Computed values

With r2SCAN, we obtain for a Bi substitutional on Hf in cubic perovskite SrHfO3 (1 in 8) a calculated widest gap near the Fermi level of 1.311 eV and a calculated gap between filled and empty levels of 0.000 eV. In the lab, undoped SrHfO3 (cubic perovskite, Pm-3m) shows a band gap of 6.1 eV.

With PBE, we obtain for a S substitutional on Br in KBr (R-3m, rhombohedral) (under -2.4% of biaxial strain in the (111) plane, 1 in 16) a calculated widest gap near the Fermi level of 3.517 eV and a calculated gap between filled and empty levels of 0.000 eV. Experimentally, undoped KBr (Fm-3m) has a band gap of 7.4 eV.

Calculations on a neutral Se monovacancy (next to 3 Sb) in BiSbSe3 (R3m, rhombohedral) (35-atom cell) with PBE0 yield a calculated widest gap near the Fermi level of 1.402 eV and a calculated gap between filled and empty levels of 1.402 eV.

Calculations on InGa2AlO6 (Cm) with HSE06@PBE yield a calculated widest gap near the Fermi level of 3.996 eV and a calculated gap between filled and empty levels of 3.996 eV.

With r2SCAN, we obtain for an Al substitutional on Ni in ZnNi3O4 (R-3m, rhombohedral) (1 in 12) (remark: doubtful: the moment doesn't fit the electron count, so bands are partly filled on this k-mesh) a calculated widest gap near the Fermi level of 2.163 eV and a calculated gap between filled and empty levels of 0.000 eV.

Calculations on In2AlPAs2 (Cm) with r2SCAN yield a calculated widest gap near the Fermi level of 0.957 eV and a calculated gap between filled and empty levels of 0.957 eV.

With PBE, we obtain for neutral antisite Cd on the Te sublattice in ordered Cd0.5Zn0.5Se0.5Te0.5 (P3m1, trigonal) (36-atom cell) (remark: doubtful: the moment doesn't fit the electron count, so bands are partly filled on this k-mesh) a calculated widest gap near the Fermi level of 0.972 eV and a calculated gap between filled and empty levels of 0.000 eV.

Calculations on In3Al2P5 (Imm2) with HSE06@PBE yield a calculated widest gap near the Fermi level of 1.911 eV and a calculated gap between filled and empty levels of 1.911 eV. Experimentally, In3Al2P5 (alloy, P63mc) has a band gap of 2.23 eV (nanostructure, 300 K, photoluminescence).

Calculations on neutral O at an interstitial site in sphalerite-type CdSe (32-atom cell) with HSE06@PBE yield a calculated widest gap near the Fermi level of 1.227 eV and a calculated gap between filled and empty levels of 1.227 eV. Measurements on undoped CdSe (zincblende, F-43m) find a band gap of 1.7 eV (300 K).

With HSE06, we obtain for ordered W0.5Mo0.5STe (P3m1, trigonal) a calculated widest gap near the Fermi level of 0.940 eV and a calculated gap between filled and empty levels of 0.940 eV.

With PBEsol, we obtain for a neutral Al monovacancy (site 4 of 5) in GaAl5N6 (P3m1, trigonal) (48-atom cell) a calculated widest gap near the Fermi level of 1.925 eV and a calculated gap between filled and empty levels of 0.130 eV.

Calculations on a Sb substitutional on Si in SiSSe (P3m1, trigonal) (1 in 9) with HSEsol yield a calculated widest gap near the Fermi level of 0.503 eV and a calculated gap between filled and empty levels of 0.000 eV.

Calculations on InGaAlN3 (P3m1) with r2SCAN yield a calculated widest gap near the Fermi level of 0.836 eV and a calculated gap between filled and empty levels of 0.836 eV.

Calculations on a C substitutional on N (site 2 of 2) in beta-Si3N4 (12.5% C) with LDA yield a calculated widest gap near the Fermi level of 2.237 eV and a calculated gap between filled and empty levels of 0.000 eV. Experiment gives undoped Si3N4 (amorphous) a band gap of 5.0 eV (approximate value).

Calculations on As substituting for Se (site 1 of 2) in Mo2SSe2Te (P3m1) (1 in 8) with PBE+D3(BJ) yield a calculated widest gap near the Fermi level of 0.261 eV and a calculated gap between filled and empty levels of 0.000 eV.

Calculations on a C substitutional on B in BAs (I-4m2, tetragonal) (under -0.8% of biaxial strain in the (001) plane, 25% C) with PBEsol yield a calculated widest gap near the Fermi level of 0.582 eV and a calculated gap between filled and empty levels of 0.000 eV. In the lab, undoped BAs (cubic (zinc blende), F-43m) shows a band gap of 1.82 eV (single crystal, 300 K, UV-visible absorption).